{"formula": "Rh₂NiCr", "sg": "P4/mmm", "xc": "r²SCAN", "bulk modulus K [GPa]": 203}
{"formula": "Ti₄C₂As", "sg": "Cmcm", "xc": "r²SCAN", "Re(ε) at 633 nm": 4.9, "imaginary part of the dielectric function at 633 nm": 15}
{"formula": "TlH₂F₁₀As", "sg": "P2₁/c", "xc": "r2SCAN+rVV10", "Vzz(Tl) [×10²¹ V/m²]": 21.9, "η of the EFG at Tl": 0.54, "Vzz(As) [×10²¹ V/m²]": -4.68, "η of the EFG at As": 0.26, "absolute value of eQV_zz/h at the arsenic nucleus [MHz]": 35.2, "highest zero-field quadrupole resonance frequency of the As nuclei [MHz]": 17.8}
{"formula": "tetragonal MgF₂(110)/orthorhombic MgB₇(011) interface", "xc": "r2SCAN+rVV10", "W_sep [J/m^2]": 1.13, "shortest interatomic distance across the interface [angstrom]": 1.99, "interface dipole [eV]": 0.671}
{"formula": "ZrPu₂Rb₂Se₆", "sg": "C2/m", "xc": "r2SCAN+rVV10 shifted to the HSE06 gap", "long-wavelength limit of the optical refractive index n∞": 2.34, "optical dielectric constant": 5.48, "index of refraction n for 589 nm light": 2.60, "birefringence in the long-wavelength limit": 0.339, "optical birefringence at 589 nm": 0.615, "direct optical absorption onset E_onset at 1 μm⁻¹ [eV]": 2.31}
{"formula": "Mg₆GeO₈", "sg": "Fm-3m", "case": "V_O, site 24e, (x, y, z) = (0.23, 0, 0), μ limit with the lowest defect E_form", "xc": "r2SCAN with HSE06 band edges", "remark": "further charges may be stable", "ΔHf (EF = E_VBM + Eg/2) [eV]": 2.64}
{"formula": "ZrGeO₄", "sg": "C2/m", "xc": "PBEsol", "total (electronic + ionic) dielectric constant": 15.5}
{"formula": "Cu₃As", "sg": "Pm-3m", "xc": "r²SCAN", "unscreened Drude ħω_p [eV]": 7.51, "energy of the lowest-lying plasmon [eV]": 16.71, "plasmonic quality factor −ε1/ε2 at 633 nm": 0.38, "opaque-surface solar absorptance α_sol [%]": 33, "T_vis of a 10 nm film [%]": 38, "mean interband ε″ (800–2500 nm)": 15}
{"formula": "SnNa₂GeCl₆", "sg": "R3", "xc": "r2SCAN+rVV10", "number of 3p electrons per chlorine atom in filled states": 5.5, "centre of gravity of the occupied Cl 3p states with respect to the top of the valence band [eV]": -2.31}
{"formula": "Sn₃GaSr₂", "sg": "Cm", "xc": "r²SCAN", "NN Ga–Sn separation [angstrom]": 2.72, "NN Sr–Ga separation [angstrom]": 3.24}
{"formula": "Al₂O₃", "sg": "Cm", "experiment": "Al2O3 (corundum, R-3c): highest zone-centre phonon 751 cm⁻¹ (ceramic, Raman backscattering)", "xc": "r²SCAN", "remark": "without LO-TO splitting", "highest optical phonon frequency at Γ [cm^-1]": 988}
{"formula": "Hg₂₄Mg₇GdPTe₃₁", "sg": "R3m", "xc": "r2SCAN+rVV10", "bulk modulus K [GPa]": 42}
{"formula": "TiTe2", "sg": "R-3m", "xc": "r²SCAN", "plasma frequency [eV]": 2.4, "vF,rms [×10⁶ m/s]": 0.39, "electronic density of states N(EF) for both spin directions [per eV per atom]": 0.45, "dimensionless electron–phonon coupling (EPC) strength λ": 0.34, "electron-phonon coupling parameter for transport": 0.54, "median phonon energy weighted by α_tr²F(ω)/ω [meV]": 14}
{"formula": "tetragonal VLaO₄", "case": "Oᵢ, at the chemical potential limit most favorable to the defect", "xc": "r2SCAN with HSE06 band edges", "ΔHf (EF = E_VBM + Eg/2) [eV]": 2.10}
{"formula": "Sn₂Au₄Se₃STe₂", "sg": "P1", "case": "cell parameters taken from Ag₄Sn₂Se₃STe₂", "xc": "PBEsol", "lowest optical phonon frequency at Γ (imaginary shown as negative) [cm^-1]": 28.99}
{"formula": "Cu₂Ca₄BaN₄", "sg": "P4/ncc", "xc": "r²SCAN", "shear modulus [GPa]": 33.1, "Young's modulus of elasticity [GPa]": 85.8, "Poisson's ratio (μ)": 0.30, "density [g/cc]": 3.80, "hydrostatic bulk modulus [GPa]": 69.4, "universal anisotropy": 0.43}
{"formula": "ordered AlAs₀.₈Sb₀.₂", "sg": "R3m", "xc": "HSE06", "remark": "doubtful: it includes the strain energy of another functional's geometry", "E_f [eV atom⁻¹]": -0.54}
{"formula": "MoF₅", "sg": "C2/m", "xc": "r2SCAN+U+rVV10", "specific isochoric heat capacity cv at T = 298 K [kJ/(kg K)]": 0.628}
{"formula": "Sn₂Zn₂As₃P", "sg": "C2", "case": "Fe_Sn", "xc": "r2SCAN+rVV10 with HSE06 band edges", "acceptor ionization energy (−1/0) [eV]": 0.15, "Ec − ε(−1/0) [eV]": 0.81}
{"formula": "ScCuAl5", "sg": "P4/mmm", "xc": "r²SCAN", "ρλ figure of merit along the worst transport axis [×10⁻¹⁶ Ω m²]": 21.7}
{"formula": "CuK₂F₄", "sg": "I4/mmm", "experiment": "density 3.29 g/cm³", "xc": "r2SCAN+U", "distance to the convex hull [meV per atom]": 10, "density [g/cc]": 3.36}
{"formula": "Al₆PtY₂Ge₄", "sg": "R-3m", "xc": "r²SCAN", "C11 [GPa]": 167, "C12 [GPa]": 59.4, "C13 [GPa]": 48.1, "C33 [GPa]": 155, "C44 [GPa]": 54.6, "C14 [GPa]": 11.2}
{"formula": "YIrZn", "sg": "P-62m", "xc": "r²SCAN", "unscreened plasma frequency [eV]": 3.63, "√⟨v_F²⟩ [×10⁵ m/s]": 4.55, "ρ0λ product [×10⁻¹⁶ Ω m²]": 19.2, "lowest plasma frequency ωp [eV]": 3.60, "largest intraband plasma frequency [eV]": 3.69, "product of resistivity and electron mean free path along the most favourable axis [×10⁻¹⁶ Ω m²]": 17.0}
{"formula": "amorphous silicon-boron-carbon (70 at.% Si, 13 at.% B and 17 at.% C, density 2.314 g/cm³)", "xc": "r2SCAN+rVV10", "remark": "a learned potential made the glass", "cell pressure [GPa]": -4.1}
{"formula": "MoIn₂₀Bi₁₁Se₄₈", "sg": "P1", "xc": "r2SCAN+rVV10", "remark": "the magnetic order is undecided", "magnetic moment [μ_B/atom]": 0.04}
{"formula": "La5Zn3", "sg": "I4/mcm", "xc": "r²SCAN", "mean La Bader volume [Å3]": 28.2, "mean Zn Bader volume [Å3]": 29.3}
{"formula": "ML phosphorene/Ru(10-10)", "xc": "r2SCAN+rVV10 with HSE06 band edges", "remark": "the sheet didn't stay whole; this method failed a lab check: a barrier's change between two contacts, against spectra", "Schottky barrier height for electrons [eV]": 0.548, "Schottky barrier height for holes [eV]": 0.969}
{"formula": "Ir₆Ni₅W", "sg": "Immm", "xc": "r²SCAN", "on-site magnetic moment m_W [μ_B]": -0.03}
{"formula": "Co₄La₅", "sg": "C2/m", "xc": "r²SCAN", "shortest Co–Co distance [angstrom]": 2.24, "NN La–Co separation [angstrom]": 2.90}
{"formula": "BaMo₄O₁₆P₂", "sg": "I-42m", "case": "holes", "xc": "HSE06 with spin–orbit coupling", "(S²σ/τ)_max at T = 300 K [×10¹⁰ W/(m K² s)]": 8.7, "(S²σ/τ)_max at T = 600 K [×10¹⁰ W/(m K² s)]": 13, "(S²σ/τ)_max at T = 900 K [×10¹⁰ W/(m K² s)]": 14}
{"formula": "KInTe2", "sg": "I4/mcm", "xc": "r2SCAN with spin–orbit coupling", "remark": "The undoped crystal's own electrons and holes change the coefficient by 10 μV/K or more up to 10¹⁸ per cm³ at 900 K, and the second set's often at heavier doping and lower temperature too. Those values hang on the gap, and on giving electrons and holes the same relaxation time. r2SCAN usually makes a gap too narrow. HSE06 gives these bands a gap of 1.58 eV", "intrinsic electrical conductivity divided by the relaxation time at 900 K [×10¹⁸ per Ω m s]": 0.0048}
{"formula": "RbBS₃", "sg": "P2₁/c", "case": "P_S, on the 4e position, fractional coordinates 0.43, 0.68, 0.67", "xc": "HSE06", "ε(0/+1) − Ev [eV]": 0.95, "donor ionization energy (0/+1) [eV]": 2.52, "acceptor ionization energy (−1/0) [eV]": 1.33, "Ec − ε(−1/0) [eV]": 2.14}